First-principles data

Crystal  Symmetry  Case  Method  Result  expt.
BaF5V  C2/c  -  r²SCAN+U and HSE06  highest polar longitudinal frequency 671 cm-1  -
CuHf2Sb3  P-4m2  -  r2SCAN  quadrupole coupling size (Cu) 19.0 MHz; highest NQR line (Cu) 9.48 MHz  -
MgPd3Sc2  P4/mmm  -  mBEEF  volume 17.2 Å³ per atom  -
Sc6Ni2Pd  Immm  -  r2SCAN  absorption of a small sphere in water (400 to 700 nm) 18 μm²/μm³; absorption of a small sphere in water (700 to 1350 nm) 5.3 μm²/μm³  -
CaF6Mn  P312  -  PET-OMat-S+D3(BJ) (machine-learned potential)  elastic Debye temperature 357.7 K  -
AgBa2Zn2  C2/m  -  r2SCAN  states at the Fermi level per eV per atom of its element (Ba 5d) 1.15; states at the Fermi level per eV per atom of its element (Ag 4d) 0.032; states at the Fermi level per eV per atom of its element (Zn 3d) 0.005  -
half-Heusler AlGeLi  -  -  r2SCAN  mean phonon frequency (Li) 332 cm-1; mean phonon frequency (Al) 264 cm-1; mean phonon frequency (Ge) 167 cm-1  -
GaNaTe2  I4/mcm  -  DD-RSH-CAM with spin-orbit coupling  computed excess of the least direct gap over the band gap by DD-RSH-CAM 0.25 eV  -
AlRu5Ta4  P4/mmm  -  r2SCAN  mean interband ε2 from 800 to 2500 nm 37  -
CoO6U2  P321  temperature: 600 K  r²SCAN+U  frequency below which heat is carried (50%) 43 cm-1; frequency below which heat is carried (90%) 113 cm-1  -
rock-salt SrSe  Fm-3m  -  PBEsol  volume 29.8 Å³ per atom  volume = 30.23 Å³/atom (diffraction)
BiK2O8PW  Ibca  -  r2SCAN  distance to the next valence band 0.00 eV  -